[r2SCAN+rVV10] ordered Rb0.5K0.5NaSe (P4mm, no. 99): mean electron mass = 0.27 m_e
[r2SCAN+rVV10] K3YNp2S6 (C2/m, no. 12): mean electron mass = 0.42 m_e
[r2SCAN+rVV10] C12H10Cl2N2 (P-1, no. 2): mean electron mass = 7.50 m_e
[rev-vdW-DF2] SiSSe (P21/c), -1% uniaxial strain along [001] (remark: doubtful): mean electron mass = 0.73 m_e
[r²SCAN] GdPtSbO6 (P312, no. 149): mean electron mass = 2.90 m_e
[r²SCAN] double perovskite Ba2ScTaO6: mean electron mass = 0.66 m_e
[rMGGAC] ordered LiMg0.5Cd0.5Sb (P-4m2, no. 115), at the lattice parameters of Li2MgCdBi2 (remark: doubtful): mean electron mass = 0.31 m_e
[r²SCAN] MgZn2TeO6 (C2/c, no. 15): mean electron mass = 0.36 m_e
[r2SCAN+rVV10] Sr3In2As4 (Pnnm, no. 58): mean electron mass = 0.11 m_e
[r²SCAN] CuIn5S8 (P-42m, no. 111): mean electron mass = 0.21 m_e; vs experiment: CuIn5S8 (alloy, Fd-3m): electron mass = 0.2 m_e (fit to temperature-dependent Hall data)
[r²SCAN] ordered Ga0.5In0.5F2 (C2/c, no. 15): mean electron mass = 0.53 m_e
[revTPSS] AgP2BiSe6, atomically thin sheet: mean electron mass = 0.20 m_e
[r2SCAN+rVV10] NaSr2InBr6 (R3): mean electron mass = 1.00 m_e
[rVV10] 1T-Gd2CCl2: mean electron mass = 0.29 m_e
[GGA-PBEsol] Al5P2AsBi2 (C2, no. 5) (remark: doubtful): mean electron mass = 0.30 m_e
[r2SCAN+D3(BJ)] C8H18N2S4 (C2/m, no. 12): mean electron mass = 1.55 m_e
[r²SCAN] Na2LiGaAs2 (Cmce): mean electron mass = 0.18 m_e
[r²SCAN] K2Cd3F8 (C2/m): mean electron mass = 0.61 m_e
[r2SCAN+rVV10] C15H13N3O4 (P21, no. 4): mean electron mass = 5.70 m_e
[r2SCAN+rVV10] Li2AgPuCl8 (P-1, no. 2): mean electron mass = 6.10 m_e
[LDA] ordered In0.2Al0.8P0.2As0.8 (R3m, no. 160): mean electron mass = 0.34 m_e
[r²SCAN] LiVO2(TeO3) (P212121): mean electron mass = 16.00 m_e
[GGA-PBEsol] BeMg3S2Se2 (R3m, no. 160), -2.25% isotropic strain within the (10-10) plane: mean electron mass = 0.25 m_e
[r2SCAN+rVV10] C3H7N4Cl (C2/c): mean electron mass = 3.20 m_e